| formula | symmetry | system | method | remark | result | expt. |
|---|---|---|---|---|---|---|
| NaVO₂F₂ | P2₁ | holes in the valence band | HSE06 + SOC | - | maximum power factor divided by relaxation time at 300 K 36 ×10¹⁰ W/(m K² s); maximum power factor divided by relaxation time at 600 K 50 ×10¹⁰ W/(m K² s); maximum power factor divided by relaxation time at 900 K 54 ×10¹⁰ W/(m K² s) | - |
| LuCuZn₂Te₄ | R3m | - | r2SCAN+rVV10 | - | formation energy with respect to competing phases 28 meV atom⁻¹ | - |
| InSn₂GeTe₄ | P2/m | - | r2SCAN+rVV10 | - | Ge quadrupolar coupling constant C_Q (absolute value) 1.37 MHz; frequency of the uppermost Ge NQR line 0.217 MHz | - |
| P4/nmm NdOCl (001)/P6̄m2 InSe (0001) interface | - | - | r2SCAN+rVV10 with HSE06 band edges | 4f levels left out | E_v(NdOCl) - E_v(InSe) -2.36 eV; E_c(NdOCl) - E_c(InSe) 2.48 eV | - |
| LiAc₂RuO₆ | C2/m | - | r2SCAN | - | volume per atom 13 Å³ per atom | - |
| YAlGa | P-6m2 | - | r2SCAN+D3(BJ)-ATM | - | in-plane ρλ product 18.73 10⁻¹⁶ Ω m²; out-of-plane (c-axis) ρλ product 12.04 10⁻¹⁶ Ω m² | - |
| BaTa₂As₂O₁₁ | R3̄m | - | r2SCAN | - | unit-cell parameter a 5.456 Å; lattice parameter c 28.95 Å; density 5.506 g/cm³; nearest-neighbor distance averaged over all atoms 1.819 Å; first-shell O bond distance (max.) 1.891 Å | - |
| Ba₁₃Sn₈Si₆As₂₂ | I4̄2m | As antisite on the Si site, 4d position, fractional coordinates 0, 0.5, 0.25, optimal growth conditions for forming this defect | r2SCAN+rVV10 with HSE06 band edges | - | E_form (E_F at midgap) 0.94 eV | - |
| vertical SnSe₂/Bi₂Se₃ heterostructure of monolayers | - | - | r2SCAN+rVV10 | - | areal binding energy 13.2 meV/Å²; vdW gap width 3.45 Å; interfacial dipole shift -0.00683 eV | - |
| La₂Y₂O | P4/mmm | - | r2SCAN+rVV10 | - | ρλ along the worst axis 16.8 ×10⁻¹⁶ Ω m² | - |
| Pbcn FeAl₃Si₂ (001)/Pm3̄m BaSnO₃ (110) stack, fit 2 | - | - | r2SCAN+rVV10 | - | shortest film–substrate distance 1.75 Å; interface dipole (ID) 0.536 eV | - |
| NaTl2AsF6 | Fm-3m | - | r2SCAN | - | zz component of the Na electric-field-gradient tensor in its principal axis system 0.00 ×10²¹ V/m²; zz component of the Tl electric-field-gradient tensor in its principal axis system 0.00 ×10²¹ V/m²; zz component of the As electric-field-gradient tensor in its principal axis system 0.00 ×10²¹ V/m²; zz component of the F electric-field-gradient tensor in its principal axis system 6.73 ×10²¹ V/m²; EFG asymmetry parameter η at the F site 0.00 | - |
| SrYTiN₃ | C2/c | - | r2SCAN | - | density 4.80 g/cm³; formation energy with respect to competing phases 81 meV atom⁻¹; cohesive energy per atom 5.81 eV/atom | - |
| Li₂MgGeTe₄ | I4̄ | - | HSEsol | - | theoretical energy band gap 1.9 eV | - |
| MoGe | P2₁3 | - | r2SCAN | metallic, and in good metals electrons carry most of the heat | PBEsol Wiedemann-Franz electronic thermal conductivity κ_el at 300 K 9.3 W m-1 K-1; ratio of bulk to shear moduli (K/G) 1.75; compressional wave velocity 6.23 km s⁻¹; S-wave velocity V_S 3.55 km s⁻¹; average sound velocity 3.95 km s⁻¹; Debye temperature (Θ_D) 473 K; κ_min 1.2 W m-1 K-1 | - |
| Ba₃Tc₂O₇ | I4/mmm | - | r2SCAN | - | in-plane (ab) hole effective mass 1.8 m_0; hole effective mass along the c axis 12 m_0 | - |
| K₆RaBr₈ | Fm3̄m | - | HSE06 | - | theoretical energy band gap 5.6 eV | - |
| Sr₂LaPt | Amm2 | - | r2SCAN | - | mean Sr Bader volume 37.4 Å^3; mean La Bader volume 41.7 Å^3; mean Pt Bader volume 41.7 Å^3 | - |
| Mg₂AuZn | P2₁/m | - | r2SCAN | - | ρλ along the worst axis 15.5 ×10⁻¹⁶ Ω m² | - |
| Zr₂MoNi | P4/mmm | - | r2SCAN | - | 11 component of the elastic stiffness tensor in Voigt notation 234 GPa; 12 component of the elastic stiffness tensor in Voigt notation 125 GPa; 13 component of the elastic stiffness tensor in Voigt notation 92.9 GPa; 33 component of the elastic stiffness tensor in Voigt notation 230 GPa; 44 component of the elastic stiffness tensor in Voigt notation 34.1 GPa; 66 component of the elastic stiffness tensor in Voigt notation 31.9 GPa | - |
| Mg₁₄MnAl | P6̄m2 | - | r2SCAN | - | number of electrons outside the atoms per formula unit 1.57 | - |
| BaNpO₄(OH)·H₂O | P1̄ | - | r2SCAN | - | energy above the hull (EAH) 30 meV atom⁻¹; cohesive energy per atom 4.96 eV/atom; density 5.45 g/cm³; formation energy E_f calculated with spin–orbit coupling (SOC) -2.217 eV/atom | - |
| PuO(CO₃) | P6₃/mmc | - | r2SCAN | - | conduction-band effective mass parallel to the ab plane 31 m_0; electron effective mass along [001] 4.7 m_0 | - |
| ZrRuCuZn | Pmmm | - | HSE06 | - | theoretical energy band gap 0.0 eV | - |
| Ca₄Cu₂Al₃ | C2/m | - | r2SCAN | - | abs. cross section per particle volume (small sphere in water, 400–700 nm) 28 μm²/μm³; abs. cross section per particle volume (small sphere in water, 700–1350 nm) 5.3 μm²/μm³ | - |
| MgUF₅ | C2/c | - | r2SCAN+U | - | m_e* along b 0.54 m_0; electron effective mass along [001] 0.55 m_0; electron effective mass perpendicular to the bc plane 0.57 m_0 | - |
| SbNS2F6 | C2/m | - | B3LYP | - | theoretical energy band gap 4.0 eV | - |
| GdWN3 | P21/m | - | r2SCAN | - | Gd-projected spin moment magnitude from a calculation with spin-orbit coupling 6.83 Bohr magnetons | - |
| TaNb₆Co₆ | R3̄m | - | r2SCAN | - | relative change in magnetic moment per unit volumetric strain, (dM/M)/(dV/V) 10.4; bulk modulus under hydrostatic loading 175 GPa | - |
| LaZn₂ | Imma | - | r2SCAN | - | volume per atom 22 Å³ per atom | volume = 23.00 Å³/atom (diffraction) |
| Cu₂ZnGeS₁.₅Se₂.₅ | I4̄2m | random solid solution | r2SCAN | - | formation energy per atom -0.5 eV/atom | - |
| K₃BiSe₄ | Pnma | - | r2SCAN | - | formation energy per atom -0.9 eV/atom | - |